Computed values

Formula, Symmetry, Functional, Result, experimental value
spinel MnCr2S4, -, DFT (PBEsol), spin magnetic moment of Mn 3.67 μB; spin magnetic moment of Cr 2.42 μB, "ordered moment 4.7 μB (for Mn, at 4.2 K, by neutron diffraction), ordered moment 3 μB (powder, for Cr, 4.2 K, neutron diffraction)"
tetragonal Mn3O4 (manganese oxide), I4_1/amd, BEEF-vdW, spin magnetic moment of Mn 3.87 μB, "ordered moment 4.2 μB (give or take 0.1, for Mn²⁺ on the tetrahedral site, the largest, at 10 K, by neutron diffraction, on a powder of the natural mineral)"
hauerite (MnS2), Pa-3, r2SCAN0, spin magnetic moment of Mn 4.49 μB, "ordered moment 5 μB (for Mn, 4.2 K)"
LiMnPO4, Pnma, r2SCANh, spin magnetic moment of Mn 4.24 μB, "ordered moment 5.2 μB (olivine, for Mn, neutron diffraction)"